DFT results

We ran r2SCAN meta-GGA on LaRh2In3 [P6/mmm] and found that its volume is 21.7 Å³ per atom. We ran r2SCAN meta-GGA on cuprostibite (dicopper antimonide) and found that its energy of formation is 0.03 eV per atom. Measurements on Cu2Sb (P4/nmm) find a formation enthalpy of -12 kJ/mol (thermochemical compilation). When CsCl-type cesium iodide [Pm-3m, #221] is calculated with PET-OMAD-S (machine-learned potential), the shear modulus (Hill average) is 8.13 GPa, the Young's modulus (Hill average) is 19.92 GPa, the elastic constant C11 is 25.15 GPa, the elastic constant C12 is 5.59 GPa, the elastic constant C44 is 7.18 GPa and the Poisson's ratio (Hill average) is 0.226. In the lab, it shows a shear modulus of 7.2 GPa, a Young's modulus of 18 GPa, a C11 of 24.46 GPa (CsCl type, single crystal, 298 K), a C12 of 6.7 GPa (CsCl type, single crystal, 298 K), a C44 of 6.31 GPa and a Poisson's ratio of 0.268 (CsCl structure, polycrystal, 298 K, Voigt-Reuss-Hill average of single-crystal constants, from single-crystal elastic constants). When Heusler Ni₂VGa is calculated with r2SCAN meta-GGA, the mismatch between the filled Ni d states and palladium's is 0.51 eV. When Pd₂HgTl [Fm-3m, #225] is calculated with r2SCAN meta-GGA, the density is 14.08 g/cm³, the energy above competing phases is 67 meV/atom, the cohesive energy is 2.86 eV/atom and the states at Fermi level is 0.51 per eV per atom. We ran r2SCAN meta-GGA on barytocalcite Ba₀.₅Ca₀.₅CO₃ and found that its density is 3.70 g/cm³, its energy above competing phases is -3 meV/atom and its cohesive energy is 6.08 eV/atom. When Ba0.5Ca0.5CO3 (P21/m) is measured, the density is 3.66 g/cm³ (barytocalcite). We ran r2SCAN meta-GGA on LiCe2Cu2Si3 [Cmcm] and found that its theoretical band gap is 0.00 eV. We ran r2SCAN+rVV10 on BaMnSbF [P4/nmm, #129] and found that its energy of formation is -2.10 eV per atom. We ran DFT-LDA on InVNAs [P3m1, #156] (remark: doubtful) and found that its density of states within about 0.2 eV of the Fermi level is 0.844 states/eV per atom and its mean Fermi velocity is 3.428 10⁵ m/s. When a neutral missing Si atom (site 1 of 3) in ordered Ge₁.₅Si₁.₅N₄ [Pm, #6] (28-atom cell) is calculated with PBE+D3(BJ), the theoretical widest gap near the Fermi level is 2.353 eV and the theoretical gap between filled and empty levels is 0.000 eV. We ran DD-r2SCANH with spin-orbit coupling on SrLu2O4 [Cmcm] and found that its theoretical band gap is 5.81 eV. When LiMo₂S₄F [R3m, #160] is calculated with r2SCAN+rVV10, the volume is 16.1 Å³ per atom. When La₄PdTl₁₂ [Im-3m, #229] is calculated with r2SCAN meta-GGA, the mean linear thermal expansion at 300 K in the full quasi-harmonic approximation by r2SCAN is 23.5 10⁻⁶/K and the share of the other modes' expansion at 300 K that stiffening modes cancel, by r2SCAN is 0.0 %. We ran MACE-MPA-0 (machine-learned potential) on a freestanding sheet of FeNbSe₄ [Cm, #8] (5 layers) (remark: doubtful: it includes the strain energy of another functional's geometry) and found that its cleavage energy is -0.03 J/m². When K₂Pb₂Se₃ [I2₁3, #199] is calculated with r2SCAN+rVV10, the density is 5.76 g/cm³ and the cohesive energy is 3.24 eV/atom. When PtCu₃ [Pm-3m, #221] is calculated with r2SCAN meta-GGA, the density is 12.75 g/cm³, the energy above competing phases is -21 meV/atom and the states at Fermi level is 0.39 per eV per atom.